Q: What does r²SCAN+rVV10 give for KCaI₃ (Pnma, #62)?
A: The volume per atom is 39 Å^3/atom.

Measurements on GaP (F-43m) find a volume of 20.24 Å³/atom (diffraction).
Q: What does GFN1-xTB (tight binding) give for GaP?
A: The volume per atom is 23 Å^3/atom.

Task: estimate the r²SCAN result for Na₅NiO₂(CO₃) (Pmm2, #25).
Answer: max. atomic moment 0.83 μ_B, saturation magnetic polarisation J_s 0.00 T and ferromagnetic stabilization energy relative to the lowest competing magnetic order -3 meV per magnetic atom

In experiments on KBr (Fm-3m), the volume is 35.69 Å³/atom (diffraction).
Task: estimate the PET-OMAD-S (machine-learned potential) result for rock-salt KBr (Fm3̄m, #225).
Answer: volume per atom 35 Å^3/atom

Q: What does r²SCAN give for YbMg(CO3)2 (R-3)?
A: The K_0 is 100 GPa.

Task: estimate the r²SCAN result for cubic MgNbF₆.
Answer: ρ 3.09 g cm⁻³, formation energy ΔE_cp relative to the most competing phases 17 meV/atom and atomization energy per atom 5.15 eV/atom

Task: estimate the r²SCAN+rVV10 result for RbCuSc₂Se₄ (Cmcm, #63).
Answer: E_f -1.6 eV/atom

Task: estimate the PBE0@PBE result for a (112̄0)-cut slab of ordered Hg₀.₄Zn₀.₆S (about 8 Å thick (on the ordered crystal's own axes)).
Answer: calculated min. direct gap 3.145 eV

Experimentally, unstrained Pd (Fm-3m) has a plasma energy of 5.5 eV, a plasma energy of 5.67 eV (from infrared Drude fit, optical) and a plasma energy of 6.5 eV (crystalline, Drude range up to 0.16 eV, damping 0.16 eV, optical).
Task: estimate the GGA-PBEsol result for Pd (+0.75% biaxial strain in the (001) plane).
Answer: average DOS within approximately ±0.2 eV of the Fermi level 2.129 states/eV per atom, average Fermi velocity 2.987 10⁵ m/s, polarization-averaged intraband plasma energy 7.473 eV, unscreened plasma energy in the basal plane 7.459 eV, ħω_p,c 7.503 eV and product of resistivity and electron mean free path, averaged over directions 4.008 10⁻¹⁶ Ω m²

In the lab, unstrained SnO2 (tetragonal, P42/mnm) shows a band gap of 3.6 eV.
Q: What does HSE06@PBE give for rutile SnO2 (P42/mnm) (+3% biaxial strain in the (001) plane, other dimensions held)?
A: The calculated min. direct gap is 2.191 eV.

Task: estimate the GGA-PBE result for tetragonal PbTiO₃ (P4mm, #99) (at 10 GPa).
Answer: hole effective mass (harmonic mean over directions) 0.441 m_0

Task: estimate the GGA-PBEsol result for NaMgAs (P4/nmm, #129).
Answer: electron band mass 0.11 m_0

Task: estimate the r²SCAN result for TaFeAs (Pnma, #62).
Answer: ρ 12.48 g cm⁻³ and electronic DOS g(E_F) 0.29 per eV per atom

Task: estimate the GGA-PBE result for a neutral gallium monovacancy in CdGa₂O₄ spinel (28-atom cell, from the pure elements) (remark: doubtful: it includes the strain energy of another functional's geometry).
Answer: E_form 8.8 eV

Experiment gives Al4C3 (R-3m) a band gap of 3.0 eV (approximate value).
Task: estimate the LDA (VWN) result for rhombohedral Al₄C₃.
Answer: calculated energy band gap 1.3 eV

Q: What does r²SCAN+rVV10 give for SrZnAsP (Imm2)?
A: The total magnetic moment per atom is 0.0 μB per atom.

Task: estimate the r²SCAN result for LaPdAl (P-62m).
Answer: ρ 6.84 g cm⁻³, formation energy ΔE_cp relative to the most competing phases -18 meV/atom, atomization energy per atom 4.71 eV/atom and electronic DOS g(E_F) 0.69 per eV per atom

Measurements on BaHgGeSe4 (Ama2) find a band gap of 2.49 eV (powder).
Task: estimate the GGA-PBE result for BaHgGeSe₄ (Ama2, #40).
Answer: calculated min. direct gap 1.35 eV

As measured, Cd (P63/mmc) has a bulk modulus of 46.7 GPa (hcp).
Task: estimate the PET-OMat-S (machine-learned potential) result for hcp Cd (P6₃/mmc, #194).
Answer: K_0 41 GPa

Task: estimate the r²SCAN+rVV10 result for CsGa₂₇Ge₂₅Te₂₆ (R3, #146).
Answer: E_f -0.3 eV/atom

Q: What does HSE give for Th₂AlAs (Cmcm, #63)?
A: The calculated energy band gap is 0.0 eV.

Task: estimate the VASP (PBE+U) result for the Sb impurity in Ga₃₀In₆N₃₆.
Answer: defect level position above E_v 0.7420 eV, activation energy for hole capture 0.289 eV, temperature of the DLTS peak 442 K and rate coefficient for radiative electron capture 1.31 10⁻¹³ cm³/s

Task: estimate the r²SCAN+U result for LiGeSbO4 (P1).
Answer: ρ 4.41 g cm⁻³

Q: What does r²SCAN give for RbSrBiO3 (P3)?
A: The ρ is 5.67 g cm⁻³, the formation energy ΔE_cp relative to the most competing phases is -23 meV/atom and the atomization energy per atom is 4.22 eV/atom.